Calculations on AlGe₂Hf₃LaO₁₈Sr₅ (No. 11) with r²SCAN yield a magnetic moment of 0.00 μB/atom.
With WC, we obtain for double perovskite Ba2FeMoO6 (Fm-3m) a magnetic moment of 0.40 μB/atom. In experiments on Ba2FeMoO6 (Fm-3m), the net moment is 0.39 μB/atom (give or take 0.1, with Fe on 1.5% of the Mo sites, at 5 K, by SQUID magnetometry, on a polycrystal).
With r²SCAN, we obtain for Cu₂LiP₂Yb (No. 164) a magnetic moment of 0.00 μB/atom.
With r2SCAN+U+rVV10, we obtain for Br₂Cl₅Mn₂Tl₃ (No. 139) a magnetic moment of 0.00 μB/atom.
Calculations on KAsN2 (I-42d) with r²SCAN yield a magnetic moment of 0.00 μB/atom.
With r²SCAN, we obtain for GdTaSbO (P4/nmm) a magnetic moment of 1.70 μB/atom.
With r²SCAN, we obtain for CaO₅Tl₈ (No. 166) a magnetic moment of 0.00 μB/atom.
With r²SCAN, we obtain for Cu3TcCl8 (C2) a magnetic moment of 0.00 μB/atom.
With r²SCAN, we obtain for Cu3AsTe4 (I-42m) a magnetic moment of 0.00 μB/atom.
Calculations on F₆In₂MnZn (No. 225) (uniaxial strain ∥ [110]: -2%) with HSE yield a magnetic moment of 0.50 μB/atom.
Calculations on Br₄Cs₂I₂MnSr (No. 139) with HSEsol yield a magnetic moment of 0.50 μB/atom.
Calculations on CuSe6Cl2 (P-1) with r2SCAN+rVV10 yield a magnetic moment of 0.00 μB/atom.
With r²SCAN, we obtain for AlAsSZn (No. 31) a magnetic moment of 0.00 μB/atom.
With r2SCAN+U, we obtain for Fe₂MgMn₂O₁₆P₄ (No. 6) a magnetic moment of 0.00 μB/atom.
With r2SCAN+U, we obtain for F₁₂Mn₃SrTl₄ (No. 229) a magnetic moment of 0.00 μB/atom.
With HSE, we obtain for ErGa (Cmcm) a magnetic moment of 1.64 μB/atom.